DFT results

When HfNb2CN2 (P-3m1) is calculated with PET-OMat-S (machine-learned potential), the mean atomic volume is 11.5 Å³ per atom.
When trigonal Ra$_{2}$BaF$_{6}$ (P-3m1) is calculated with r²SCAN, the mean atomic volume is 21.1 Å³ per atom.
We ran GGA-PBE on L12 Ni3Ge (Pm-3m) and found that its mean atomic volume is 11.4 Å³ per atom.
Measurements on K2Si2O5 (Cc) find a volume of 15.15 Å³/atom (150 K, diffraction). When monoclinic potassium disilicate (Cc) is calculated with r²SCAN, the mean atomic volume is 15.3 Å³ per atom.
When rhombohedral Na$_{3}$Cu$_{3}$O$_{2}$S (R-3m) is calculated with r²SCAN, the mean atomic volume is 16.1 Å³ per atom.
Experimentally, Nb3Sb (Pm-3n) has a volume of 18.19 Å³/atom (diffraction). When Nb3Sb (Pm-3n) is calculated with PET-OMAD-S (machine-learned potential), the mean atomic volume is 18.0 Å³ per atom.
We ran rev-vdW-DF2 on trigonal Hf$_{2}$BiH$_{2}$ (P-3m1) and found that its mean atomic volume is 14.8 Å³ per atom.
When trigonal InGa$_{2}$P$_{3}$ (P3m1) is calculated with GGA-PBEsol, the mean atomic volume is 21.8 Å³ per atom.
Measurements on ZnCO3 (R-3c) at ambient pressure find a volume of 9.39 Å³/atom (diffraction). When smithsonite (ZnCO3) (R-3c) (at 5 GPa) is calculated with GGA-PBE, the mean atomic volume is 9.4 Å³ per atom.
We ran r²SCAN+U on cubic Ac$_{2}$CoInO$_{6}$ (Fm-3m) (no spin) and found that its mean atomic volume is 12.8 Å³ per atom.
When monoclinic Ba$_{2}$SiTe$_{4}$ (P2$_{1}$/m) is calculated with r²SCAN+rVV10, the mean atomic volume is 37.1 Å³ per atom.
In the lab, Nb3Ir (Pm-3n) shows a volume of 16.89 Å³/atom (diffraction). We ran revPBE on cubic Nb$_{3}$Ir (Pm-3n) and found that its mean atomic volume is 17.4 Å³ per atom.
In the lab, LuRu (Pm-3m) shows a volume of 18.45 Å³/atom (diffraction). We ran r²SCAN+rVV10 on LuRu (Pm-3m) and found that its mean atomic volume is 17.9 Å³ per atom.
In the lab, Sr(ClO2)2 (Ccce) shows a volume of 16.28 Å³/atom (293 K, diffraction). We ran r²SCAN on monoclinic strontium chlorite (C2) and found that its mean atomic volume is 16.3 Å³ per atom.
We ran r²SCAN on orthorhombic YFeIr (Imma) and found that its mean atomic volume is 17.3 Å³ per atom.
We ran HSE on rhombohedral K$_{2}$Ti(BO$_{3}$)$_{2}$ (R-3m) and found that its mean atomic volume is 12.0 Å³ per atom.